orthorhombic PdSe2, structure from r2SCAN with the rVV10 vdW correction by HSE06 → calculated minimum vertical gap between the valence and conduction bands 1.24 eV
NH3OF4 [P1] by HSE06 → calculated minimum vertical gap between the valence and conduction bands 5.19 eV
FeCr2S4 [C2/m] by HSE06 → calculated minimum vertical gap between the valence and conduction bands 1.93 eV
LaYGa2O6 [R3] by r²SCAN → calculated minimum vertical gap between the valence and conduction bands 4.67 eV
MgZrO3 [R3c] by HSE06 → calculated minimum vertical gap between the valence and conduction bands 6.46 eV
AgCdAlTe3 [Cm] by r²SCANh → calculated minimum vertical gap between the valence and conduction bands 1.44 eV, calculated E_gap with SO coupling 1.34 eV, mass density 5.43 g/cm^3, formation energy ΔE_cp relative to the most competing phases 22 meV per atom
Zn2NiO4 [P4122] by HSE06 → calculated minimum vertical gap between the valence and conduction bands 2.34 eV
C18H12CuS12 [P-1] by HSE06 → calculated minimum vertical gap between the valence and conduction bands 0.32 eV
GdB12H12 [Cc] by HSE06 → calculated minimum vertical gap between the valence and conduction bands 0.89 eV
NaCu3F7 [C2/c] by r²SCAN+U+rVV10 → calculated minimum vertical gap between the valence and conduction bands 3.03 eV
TlBiS2 [R-3m], structure from r2SCAN with the rVV10 vdW correction by r²SCAN0 → calculated minimum vertical gap between the valence and conduction bands 1.57 eV [experiment: band gap 0.4 eV]
SrCrO4 [Cmcm] by HSE06 → calculated minimum vertical gap between the valence and conduction bands 3.89 eV, calculated E_gap with SO coupling 3.89 eV [experiment: SrCrO4 (monazite-type, P21/c): band gap 2.45 eV (optical absorption)]